What is the first electron affinity of hydrogen? It is 73 kJ/mol.

Helium has no positive first electron affinity: its atomic anion is unbound.

In the gas phase, lithium has a first electron affinity of 60 kJ/mol as a free atom.

Beryllium has no positive first electron affinity: its atomic anion is unbound.